Calculations on interstitial Na in amorphous HfAl2O5 (mean over sites) with DFT-HSE06 (remark: this method failed its lab check; a learned potential made the glass; the carrier often lies away from the defect) yield a (0/+) CTL above the VBM of 5.15 eV and a donor ionization energy (0/+) of 0.58 eV.

With DFT-r2SCAN, we obtain for TiNbB4 (I-4m2) a stiffness matrix element C11 of 560 GPa, a stiffness matrix element C12 of 152 GPa, a stiffness matrix element C13 of 119 GPa, a stiffness matrix element C33 of 670 GPa, a stiffness matrix element C44 of 259 GPa and a stiffness matrix element C66 of 266 GPa.

With r2SCAN with HSE06 band edges, we obtain for Se on the S site (Se_S) in SrS2 (strontium disulfide) (I4/mcm) a N_unpaired (q = 0) of 0.00, a N_unpaired (q = -1) of 1 and a N_unpaired (q = -2) of 0.00.

Calculations on Mg14ZnMnO16 (P4/mmm) with r2SCAN+U yield a minimum Mg–O interatomic distance of 2.05 angstrom, a minimum Mn–O interatomic distance of 2.11 angstrom and a minimum Zn–O interatomic distance of 2.11 angstrom.

Calculations on MgZrPtZn (F-43m) with DFT-r2SCAN yield a DOS at the Fermi level of 0.46 per eV per atom.

With DFT-r2SCAN, we obtain for LaNi2Si (P63/mmc) a bare intraband plasma frequency ħω_p of 4.73 eV, a smallest principal value of unscreened ħω_p of 2.77 eV, an energy of the lowest plasmon mode of 12.79 eV, a plasmonic figure of merit −ε′/ε″ at 633 nm of 0.25, an opaque-surface solar absorptance α_sol of 42 % and a fraction of daylight transmitted by a 10-nm-thick film of 34 %.

Calculations on LaCu3Ti4O12 (Im-3) with r2SCAN+U yield an interband ε2 averaged over 800–2500 nm of 0.77.

With r2SCAN+rVV10 with HSE06 band edges, we obtain for TiAl (101) bonded to corundum-type Al2O3 (0001) an electron Schottky barrier of 4.37 eV.

With DFT-PBEsol, we obtain for ordered CdSe0.25Te0.75 (Amm2) a lowest Γ-point phonon frequency excluding acoustic modes (imaginary reported as negative) of 27.25 cm^-1, an average lattice thermal conductivity at 300 K of 4.412 W m-1 K-1 and an average κL at 300 K (isotopically pure) of 4.469 W m-1 K-1.

Calculations on PbFeIn2O6 (R3) with r2SCAN+U yield a Pb 6s partial density of states at the Fermi level per eV per Pb atom of 0.38, a Pb 6p partial density of states at the Fermi level per eV per Pb atom of 0.003, a Fe 3d partial density of states at the Fermi level per eV per Fe atom of 0.16, an In 5s partial density of states at the Fermi level per eV per In atom of 0.004, an In 5p partial density of states at the Fermi level per eV per In atom of 0.013 and an O 2p partial density of states at the Fermi level per eV per O atom of 0.13.

Calculations on K4BaSi3O9 (Ama2) with DFT-r2SCAN yield a highest linear electro-optical (Pockels) coefficient of 1.04 pm/V, a max. electro-optic FOM (n³r) of 4.28 pm/V and a maximum n³r/ε with ε along the applied field of 0.57 pm/V.

With DFT-PBEsol, we obtain for Ir2CoZn (I-4m2) an incompressibility of 282 GPa.

With DFT-r2SCAN, we obtain for MgNiIn4 (Cmcm) a minimum Ni–In interatomic distance of 2.66 angstrom, a minimum Mg–Ni interatomic distance of 2.84 angstrom and a distance between nearest indium atoms of 2.93 angstrom.

Calculations on Mg5CdPt4Au2 (I4/mmm) (external pressure of 5 GPa) with DFT (LDA) yield an electronic DOS in a window of about ±0.4 eV centered on the Fermi energy of 0.234 states/eV per atom.

Calculations on KGaO2 (Pbca) with DFT-r2SCAN yield an E above hull of 0.0 meV/atom, a cohesive energy of 4.39 eV/atom and a mass density of 3.89 g/cc. As measured, it has a density of 3.78 g/cm³.

With DFT-r2SCAN, we obtain for ZnGaF6 (R-3) an incompressibility of 39 GPa.

Calculations on Ba2N (R-3m) with r2SCAN+rVV10 yield a mass density of 4.61 g/cc, an E_hull (compound itself excluded from the hull) of -22 meV/atom, a cohesive energy of 3.72 eV/atom and a DOS at the Fermi level of 0.62 per eV per atom.

Calculations on TeO3 (tellurium(VI) oxide) (R-3c) with DFT-HSE06 yield a theoretical bandgap energy of 2.93 eV. Measurements on it find a band gap of 3.25 eV (VF3-type rhombohedral (phase I, beta-TeO3), powder).

Calculations on Cd4HgS5 (I-4m2) with DFT-HSE06 yield a theoretical bandgap energy of 1.68 eV.

Calculations on BaPdCuSn2 (I-4m2) with DFT-r2SCAN yield an EFG tensor eigenvalue Vzz for Ba of -1.91 ×10²¹ V/m², an asymmetry parameter η of the Ba EFG tensor of 0.00, a magnitude of CQ(Ba) of 10.9 MHz, a highest ν_NQR(Ba) of 5.46 MHz, an EFG tensor eigenvalue Vzz for Pd of 2.33 ×10²¹ V/m² and an asymmetry parameter η of the Pd EFG tensor of 0.00.

Calculations on Sr6BiSb2P (P21/c) with r2SCAN+rVV10 yield an energy separation between the two highest valence bands of 0.00 eV.

Calculations on LaTi2Ir2 (Fmmm) with DFT-PBEsol yield an electronic DOS in a window of about ±0.4 eV centered on the Fermi energy of 0.881 states/eV per atom.

Calculations on Cs2ZrAs2 (Ibam) with r2SCAN+rVV10 shifted to the HSE06 gap yield a long-wavelength index of refraction of 2.59, an ion-clamped dielectric constant of 6.70, a 589 nm refractive index of 2.46, a birefringence Δn at long wavelengths of 0.744, a birefringence at 589 nm of 0.829 and a direct-transition absorption onset at α = 1 × 10⁴ cm⁻¹ of 1.16 eV.

Calculations on RaGd2PtO5 (P4/mbm) with DFT-r2SCAN yield a minimum Pt–O interatomic distance of 2.02 angstrom, a minimum Gd–O interatomic distance of 2.27 angstrom and a minimum Ra–O interatomic distance of 2.97 angstrom.